Simulation summary

PBEsol gives tetragonal lead titanium oxide (remark: doubtful: two programs disagree under PBEsol) a linear CTE α<sub>avg</sub> (300 K) of 0.835 ppm/°C. In the lab, it shows a linear thermal expansion coefficient of -6.63 10⁻⁶/K (298 to 763 K, mean coefficient of the unit-cell volume).